Lr has an ionization energy of 4.96 eV.

The ionization energy of tellurium is 9.01 eV.

Tables give the ionization energy of neptunium as 6.27 eV.

The ionization energy of the ytterbium atom is 6.25 eV.